BaMn3(P2O7)2 (#14)
functional: r²SCAN+U
net spin moment: 0.23 μB per atom

Zr6N5 (#139)
functional: DFT (r2SCAN)
remark: the magnetic order is undecided
net spin moment: 0.00 μB per atom

ilmenite-type NiTiO3
functional: DFT-LDA
remark: not the ground state
net spin moment: 0.40 μB per atom
observed: saturation moment per atom 0.446 μB (in a saturating field, 1.5 K, pulsed-field magnetisation)

AlVO3 (#161)
functional: r²SCAN+U
net spin moment: 0.40 μB per atom

ScZr3In (#63)
functional: DFT (r2SCAN)
net spin moment: 0.10 μB per atom

NiBO3 (#167)
functional: r²SCAN+U
net spin moment: 0.20 μB per atom

BaGa2GeTe5 (#6)
functional: DFT (r2SCAN)
net spin moment: 0.00 μB per atom

In2TeSe4 (#12)
functional: r²SCAN+rVV10
net spin moment: 0.00 μB per atom

CsKTcO4 (#11)
functional: DFT (r2SCAN)
net spin moment: 0.14 μB per atom

AgHgAl2SbTe3 (#25)
functional: DFT (r2SCAN)
net spin moment: 0.00 μB per atom

Yb2Cu3(TeO3)4Cl4 (P-1)
functional: r²SCAN+U+rVV10
net spin moment: 0.00 μB per atom

Sc3Am(BO3)4 (#5)
functional: DFT (r2SCAN)
net spin moment: 0.30 μB per atom

La2Fe2O7 (Fd-3m)
functional: r²SCAN+U
net spin moment: 0.73 μB per atom

MnAuSe4 (#10)
functional: DFT (r2SCAN)
net spin moment: 0.67 μB per atom

CsZnP (#63)
functional: hybrid DFT (HSE06)
net spin moment: 0.00 μB per atom

Na2PaSb2Se6 (C2/m)
functional: r²SCAN+rVV10
net spin moment: 0.09 μB per atom